When rhombohedral CaNiAl₄As₂ (R3̄m, no. 166) (spin-orbit: if heavy) is calculated with phonons alone in r2SCAN, at 300 K, the phonon contribution to the electrical resistivity at 300 K is 30.44 μΩ·cm and the electron λ_mfp (300 K, r2SCAN, any SOC correction applied) is 16.2 nm.
We ran DFT-PBEsol on tetragonal LaCuBi₂ (P4/nmm, no. 129) and found that its lowest ω_opt(Γ) (< 0 if imaginary) is 30.39 1/cm.
We ran EAM (force field) on tetragonal FePt₃ (I4/mmm, no. 139) ((001) in-plane biaxial strain of +0.75%) and found that its average volume per atom is 13.9 Å3/atom. Experimentally, unstrained FePt3 (Pm-3m) has a volume of 14.42 Å³/atom (diffraction).
When a film of Co(0001) (P6₃/mmc) on Cu(111) (Fm3̄m), lattice match 2 is calculated with r2SCAN+rVV10, the work of separation (WoS) is 3.56 J/m2, the d_min (film–substrate) is 2.33 Å and the work function of Co minus that of Cu is 0.0133 eV.
When Ba4CuInBi4 (Pnma) is calculated with r2SCAN+rVV10, the formation energy from the elements is -0.88 eV per atom.
When a (011̄2) slab of rhombohedral Li₂AgGa₂ (R3̄m, no. 166) is calculated with DFT-r2SCAN, the workfunction is 3.29 eV.
We ran DFT-r2SCAN on tetragonal Ba₂ScO₃F (I4mm, no. 107) and found that its E above hull is 0.0 meV atom⁻¹, its cohesive energy per atom is 6.05 eV per atom and its mass density is 5.52 g/cm^3.
We ran DFT-r2SCAN on a (010) slab of monoclinic La₂ScCrS₆ (P2₁/c, no. 14) (S termination above S and La) and found that its filled surface-state level above E_v is 0.29 eV and its average surface stress (f_xx + f_yy)/2 (positive in tension) is 0.4 N/m.
We ran DFT-r2SCAN on orthorhombic Ba₃Al₂F₁₂ (Pnnm, no. 58) and found that its Fröhlich α (electrons) is 4.69, its electron polaron binding energy is 198 meV, its e⁻ polaron eff. mass is 1.7 m₀ and its ⟨ħω_LO⟩ is 39 meV.
We ran HSE06 with spin–orbit coupling on orthorhombic Cs₂Se₃ (Cmc2₁, no. 36) and found that its thermopower S (undoped, a direction, 900 K) is -931 μV/K and its Seebeck tensor component S_cc at 900 K without doping is -805 μV/K.
When hexagonal CaPdP (P6₃/mmc, no. 194) is calculated with PET-OMat-S (machine-learned potential), the formation energy from the elements is -1.01 eV per atom.
When CrAgAu6 (P4/mmm) is calculated with DFT-r2SCAN (remark: metallic, and in good metals electrons carry most of the heat), the Pugh's ratio B/G is 5.42, the compressional wave velocity is 3.28 km/s, the sound velocity v_T (shear mode) is 1.26 km/s, the mean sound speed is 1.43 km/s, the θ_D is 165 K and the minimum phonon thermal conductivity is 0.48 W/m·K.
When orthorhombic YMgInAl (Pmmm, no. 47) is calculated with DFT-r2SCAN, the single-crystal elastic constant C11 is 128 GPa, the single-crystal elastic constant C12 is 36.3 GPa, the single-crystal elastic constant C13 is 41.6 GPa, the single-crystal elastic constant C22 is 119 GPa, the single-crystal elastic constant C23 is 22.3 GPa and the single-crystal elastic constant C33 is 120 GPa.
When C10H14B2CdCl4N2O4 (P-1) is calculated with r2SCAN+rVV10, the shear modulus is 8.0 GPa, the Young's modulus (Y) is 21.4 GPa, the Poisson's ratio is 0.33, the mass density is 2.07 g/cm^3, the bulk modulus is 16.7 GPa and the universal anisotropy index (5G_V/G_R + K_V/K_R − 6) is 7.9.
We ran HSE06 with spin–orbit coupling on n-type carriers in orthorhombic Cs₃ReO₅ (Cmcm, no. 63) and found that its thermoelectric power (TEP) at 900 K with doping of 1e+18 per cubic centimetre is -740 μV/K, its thermoelectric power (TEP) at 900 K with doping of 1e+19 per cubic centimetre is -542 μV/K, its thermoelectric power (TEP) at 900 K with doping of 1e+20 per cubic centimetre is -343 μV/K and its thermoelectric power (TEP) at 900 K with doping of 1e+21 per cubic centimetre is -145 μV/K.
When As replacing P in monoclinic Cs₂PtP₂ (C2/c, no. 15) (1 out of 12) is calculated with DFT-PBEsol, the lattice parameter a is 6.721 Å, the b-axis lattice constant is 14.83 Å, the cell parameter along the c axis is 6.220 Å, the mean distance between the dopant and its 3 nearest neighbours is 2.469 Å and the relative change in mean atomic volume is 0.679 %.